{"formula": "Y3Pa3Ge2Si9", "sg": "Pmm2", "xc": "r²SCAN", "density [g/cm3]": 6.79, "energy above the convex hull of competing phases [meV per atom]": 26, "cohesive energy per atom [eV atom⁻¹]": 5.38, "density of states at the Fermi level [per eV per atom]": 0.70}
{"formula": "CrAl2", "sg": "Cmcm", "xc": "r²SCAN", "formation energy per atom [eV atom⁻¹]": -0.13}
{"formula": "ordered BaAs0.5P0.5", "sg": "Cm", "xc": "r2SCAN+rVV10", "volume [Å³/atom]": 31.8}
{"formula": "YPdAs", "sg": "P-62m", "xc": "r²SCAN", "reflectivity (450 nm) [%]": 43, "reflectivity (550 nm) [%]": 42, "reflectivity (633 nm) [%]": 45, "reflectivity (650 nm) [%]": 46}
{"formula": "CdMnBr4", "sg": "P2/m", "xc": "r2SCAN+U+rVV10", "me*[001] [mₑ]": 0.32, "effective electron mass in the b direction [mₑ]": 0.35, "electron effective mass along a [mₑ]": 0.52}
{"formula": "Al6Ge5", "sg": "R-3c", "xc": "r2SCAN with HSE06 band edges", "Fermi-level limit for hole doping measured upward from the top of the valence band [eV]": -0.30, "n-type pinning energy below the conduction band minimum [eV]": 0.09}
{"formula": "YInS3", "sg": "Pnma", "xc": "r2SCAN+D3(BJ)-ATM", "lowest zone-centre optic mode frequency (negative when imaginary) [cm-1]": -44.56, "relative permittivity εr (electronic contribution, averaged over directions)": 7.256, "mean long-wavelength refractive index": 2.694}
{"formula": "MgAg2Ga6", "sg": "P21/c", "xc": "r²SCAN", "nearest-neighbour bond length d(Ag–Ga) [Å]": 2.65, "dNN(Ga–Ga) [Å]": 2.66, "nearest-neighbour bond length d(Mg–Ga) [Å]": 2.92}
{"formula": "AgPtAs", "sg": "F-43m", "xc": "r²SCAN", "remark": "without LO-TO splitting", "maximum zone-center phonon frequency (no LO-TO splitting) [cm-1]": 166}
{"formula": "Sr2Sc2(B2O5)(BO3)2", "sg": "P-1", "case": "Sr(Sc) defect", "xc": "HSE06", "remark": "further charges may be stable", "E(0/−) - E_VBM [eV]": 0.79, "E_CBM - E(0/−) [eV]": 5.68}
{"formula": "PdHg4", "sg": "Im-3m", "xc": "r²SCAN", "N(EF) with SOC [per eV per atom]": 0.23}
{"formula": "Li8As2Po", "sg": "Immm", "xc": "r²SCAN", "distance to the convex hull [meV per atom]": 36, "cohesive energy per atom [eV atom⁻¹]": 2.70, "density [g/cm3]": 3.67, "heat of formation with spin-orbit effects included [eV atom⁻¹]": -0.813}
{"formula": "La2FeAgC", "sg": "P4/mmm", "xc": "r²SCAN", "density of states at the Fermi energy [per eV per atom]": 0.58}
{"formula": "Fe5B2", "sg": "Cmmm", "xc": "r2SCAN+rVV10, with independent particles", "film extinction coefficient at 365 nm": 2.66, "film n at 365 nm": 2.52}
{"formula": "Sc5Ir4Ga", "sg": "P4/mmm", "case": "193Ir Mössbauer spectrum", "xc": "r²SCAN", "average Mössbauer isomer shift (IS) referenced to iridium metal [mm/s]": 1.13}
{"formula": "CuAlSnS4", "sg": "Imma", "xc": "r²SCAN", "shear modulus μ [GPa]": 44.6, "E-modulus [GPa]": 114, "Poisson's coefficient ν": 0.28, "density [g/cm3]": 4.22, "bulk modulus B [GPa]": 87.3, "universal elastic anisotropy (AU)": 0.80, "lab value": "CuAlSnS4 (α, cubic): density 4.08 g/cm³ (direct density measurement)"}
{"formula": "orthorhombic BaBr2", "sg": "Pnma", "xc": "HSEsol", "formation energy per atom [eV atom⁻¹]": -2.47, "lab value": "formation enthalpy -751 kJ/mol (orthorhombic)"}
{"formula": "Y2ScZn", "sg": "Imm2", "xc": "r²SCAN", "wavelength at the reflectance minimum [nm]": 620, "reflectivity at the dip [%]": 48}
{"formula": "Y3RuO6", "sg": "R-3", "xc": "r²SCAN", "effective mass of conduction electrons within the a–b plane [mₑ]": 7.5, "me*[001] [mₑ]": 8.7}
{"formula": "BaLa8Ir4", "sg": "C2/m", "xc": "PBEsol", "volume [Å³/atom]": 34.1}
{"formula": "C8H8CoN4O2S2", "sg": "P2_1/c", "xc": "r2SCAN+rVV10", "Bader partial charge averaged over Co sites [e]": 1.35, "Bader partial charge averaged over C sites [e]": 0.38, "Bader partial charge averaged over O sites [e]": -0.63, "Bader partial charge averaged over N sites [e]": -1.06, "Bader partial charge averaged over H sites [e]": 0.09, "Bader partial charge averaged over S sites [e]": 0.18}
{"formula": "CuCr(PO4)2", "sg": "P2_1/m", "xc": "r2SCAN+U", "per-axis rms displacement of Cu atoms from equilibrium at 298 K [Å]": 0.070, "per-axis rms displacement of Cr atoms from equilibrium at 298 K [Å]": 0.063, "per-axis rms displacement of P atoms from equilibrium at 298 K [Å]": 0.063, "per-axis rms displacement of O atoms from equilibrium at 298 K [Å]": 0.080}
{"formula": "pyrophanite (MnTiO3)", "sg": "R-3", "xc": "r2SCAN+U", "maximum IR mode intensity [km/mol per formula unit]": 1784, "total IR intensity per unit volume [km/mol per Å³]": 109.96, "strength of the most intense infrared absorption line normalised to the summed strength of all lines [%]": 30, "highest zone-centre vibrational wavenumber excluding the longitudinal-optical (LO) shift [cm-1]": 676, "lab value": "highest zone-centre phonon 684 cm⁻¹ (ilmenite, ceramic, 300 K, Raman spectroscopy)"}
{"formula": "MgV2O4", "sg": "P-1", "xc": "r2SCAN+U", "vanadium 3d occupation number per atom": 3.1, "normalized first moment of the occupied V 3d projected density of states about the VBM [eV]": -2.57, "oxygen 2p occupation number per atom": 5.1, "normalized first moment of the occupied O 2p projected density of states about the VBM [eV]": -4.53}
{"formula": "Y4Hf3O12", "sg": "P-1", "case": "V(O) defect, 2i Wyckoff site with reduced coordinates (0.33, 0.42, 0.53)", "xc": "HSE06", "remark": "further charges may be stable", "E(2+/+) - E_VBM [eV]": 3.91, "E_CBM - E(2+/+) [eV]": 2.21, "E(+/0) - E_VBM [eV]": 4.22, "E_CBM - E(+/0) [eV]": 1.89}
{"formula": "HfTiSb", "sg": "Pnma", "xc": "r²SCAN", "EFG tensor eigenvalue Vzz for Hf [×10²¹ V/m²]": 4.96, "asymmetry parameter of the electric field gradient at Hf": 0.72, "magnitude of the Hf quadrupole coupling constant [MHz]": 404, "maximum hafnium nuclear quadrupole resonance (NQR) frequency [MHz]": 81.9, "EFG tensor eigenvalue Vzz for Ti [×10²¹ V/m²]": -2.28, "asymmetry parameter of the electric field gradient at Ti": 0.50}
{"formula": "Ta6W5Co", "sg": "Immm", "xc": "MACE-MPA-0 (machine-learned potential)", "volume [Å³/atom]": 16.7}
{"formula": "ordered Mg0.5Zn0.5S0.5Se0.5", "sg": "Pm", "case": "+1.6% equibiaxial strain in (001)", "xc": "LDA", "strain energy per atom [meV per atom]": 3.919, "mean in-plane stress σ∥ (positive = tensile) [GPa]": 1.852}
{"formula": "LiB13C2", "sg": "Imma", "case": "N on C's site, in the growth that favours it most", "xc": "r2SCAN with HSE06 band edges", "formation energy in the +1 charge state with the Fermi level at the valence band maximum [eV]": -0.93}
{"formula": "LaIn3S6", "sg": "P2_1/m", "case": "300 K", "xc": "r²SCAN", "median phonon group velocity (heat-carrying modes, minimum-κ direction) [km/s]": 1.5, "median lifetime of heat-carrying phonons along the direction of lowest thermal conductivity [ps]": 10}
{"formula": "Li2Cu2PuS4", "sg": "C2/m", "xc": "r²SCAN", "effective density of states in the valence band at 300 K [cm^-3]": 1.2e+20, "VB1–VB2 splitting in the spin channel of the VBM [eV]": 0.00, "splitting between the highest spin-up and highest spin-down valence states [eV]": 0.07}
{"formula": "AgAu5P", "sg": "P4/mmm", "xc": "PBEsol", "remark": "without LO-TO splitting", "maximum zone-center phonon frequency (no LO-TO splitting) [cm-1]": 216}